Simulation summary

Crystal	Symmetry	System	Method	Remark	Result	experimental value
orthorhombic ScCo2BC	Cmcm	-	DFT-r2SCAN	-	average volume of scandium atoms by Bader partitioning 9.2 Å3; average volume of cobalt atoms by Bader partitioning 10.7 Å3; average volume of boron atoms by Bader partitioning 9.7 Å3; average volume of carbon atoms by Bader partitioning 11.1 Å3	-
orthorhombic NbMoRu2Co4	Cmmm	-	DFT-PBEsol	-	DOS near E_F (about ±0.2 eV) 0.958 states/eV per atom	-
monoclinic Y4GaTe2Se	P2/m	-	r²SCAN+rVV10	-	E_form -1.54 eV atom⁻¹	-
monoclinic C7H6Cu2I2N2	P2_1/c	-	DFT-HSE06	-	theoretical energy gap 3.61 eV	-
cubic Sr2NiWO6	Fm-3m	-	r²SCAN+U shifted to the HSE06 gap	-	direct optical absorption onset E_onset at 10 μm⁻¹ 4.67 eV; direct contribution to the absorption coefficient at 589 nm 0.00 per μm; ideal solar cell efficiency for a 0.5 μm thick absorber with direct absorption only 0.0 %	-
amorphous molybdenum-tungsten (70 at.% Mo and 30 at.% W)	-	-	DFT-r2SCAN	a learned potential made the glass	ρ 12.527 g/cc; CN_avg 12.968; mean bond length 2.889 Å; energy of formation from the elements 0.347 eV atom⁻¹	-
monoclinic C14H14AgClN4O6	C2/c	-	r²SCAN+rVV10	-	bandgap pressure coefficient α_P -127 meV/GPa; theoretical bandgap volume deformation potential α_V 2.34 eV; theoretical direct-gap volume deformation potential a_V 2.09 eV; bulk modulus 18.4 GPa	-
orthorhombic Ca2Cu3O5(100)	Cmmm	top layer Ca2Cu3O5, then Ca2Cu3O5	DFT-r2SCAN	-	bulk CBM minus lowest unoccupied surface-state energy 0.21 eV; average surface stress (f_xx + f_yy)/2 (positive in tension) 2.6 N/m	-
orthorhombic LiSi2N3	Cmc2_1	iron on the lithium site	DD-RSH-CAM	-	charge-state transition level (−/2−) referenced to the VBM 7.60 eV; charge-state transition level (−/2−) under the CBM 0.06 eV	-
InBi	P4/nmm	-1% uniaxial strain along [110]	DFT-r2SCAN	-	strain energy 0.318 meV atom⁻¹; axial stress under uniaxial loading (tensile positive) -0.339 GPa	-
trigonal AlSiSe3	P-31m	arsenic on the selenium site	r²SCAN+rVV10 with HSE06 band edges	-	photoluminescence linewidth at 300 K for recombination of a conduction-band electron with the defect in charge state 0 0.42 eV	-
CuInTiS4	Imma	holes	HSE06 with spin–orbit coupling	-	largest ratio of power factor to scattering time at 300 K 18 ×10¹⁰ W/(m K² s); largest ratio of power factor to scattering time at 600 K 44 ×10¹⁰ W/(m K² s); largest ratio of power factor to scattering time at 900 K 62 ×10¹⁰ W/(m K² s)	-
non-crystalline Ge32Si33Te35	-	-	r²SCAN+rVV10	a learned potential made the glass	ρ 4.62 g/cc	-
body-centered cubic potassium(100) deposited on tetragonal lithium hydroxide (001)	-	-	r²SCAN+rVV10	this method failed a lab check: work of separation	ideal work of separation (W_sep) 0.215 J/m^2	-
cubic Th3TlC	Pm-3m	-	DFT-r2SCAN	-	modulus of rigidity 52 GPa; Young's modulus of elasticity 130 GPa	-
orthorhombic AlGaN2(100) [wurtzite (11-20)]/tetragonal zinc thiogallate (100) junction	-	-	r²SCAN+rVV10 with HSE06 band edges	-	VBO (AlGaN2 relative to ZnGa2S4) 1.58 eV; CBO (AlGaN2 relative to ZnGa2S4) 2.39 eV	-
LaPd4Au2	I4/mmm	-	DFT-r2SCAN	-	modulus of rigidity 34.1 GPa; Young's modulus of elasticity 94.6 GPa; Poisson's coefficient ν 0.39; mass density 12.5 g/cc; bulk modulus 139 GPa; universal elastic anisotropy (A_U) 0.90	-
monoclinic NaC2O2	P2_1/c	-	DFT-r2SCAN	-	mass density 2.17 g/cc; formation energy with respect to competing phases 265 meV atom⁻¹; crystal binding energy relative to isolated atoms 5.47 eV atom⁻¹	-
monoclinic SrIr2O6(11-1)	C2/m	-	DFT-r2SCAN	-	surface energy 0.96 J/m^2	-
tetragonal BaCaMg	I4mm	(110) in-plane biaxial strain of -1%	DFT-HSE06	-	theoretical energy gap 0.00 eV	-
tetragonal Ba2IrO4	P4/mmm	-	DFT-HSE06	-	theoretical energy gap 2.36 eV	Ba2IrO4 (I4/mmm): band gap = 0.11 eV (film, 295 K, optical absorption edge)
Ca2UHfN4	P2/m	-	DFT-r2SCAN	-	Hf–N nearest-neighbor distance 2.23 Å; U–N nearest-neighbor distance 2.29 Å; Ca–N nearest-neighbor distance 2.51 Å	-
Hf2MnZn	P4/mmm	-	DFT-r2SCAN	-	magnitude of the Hf spin magnetic moment with spin-orbit coupling 0.38 Bohr magnetons; magnitude of the Mn spin magnetic moment with spin-orbit coupling 3.20 Bohr magnetons; spin contribution to the total magnetic moment with SOC 1.81 μB per formula unit	-
rhombohedral LaLu3O6	R3	-	DFT-r2SCAN	-	lowest zone-centre optic mode frequency (negative when imaginary) 107.3 cm⁻¹; one-third of the trace of the high-frequency dielectric tensor 4.109; n_∞ (orientational average) 2.027; extraordinary minus ordinary refractive index -0.059	-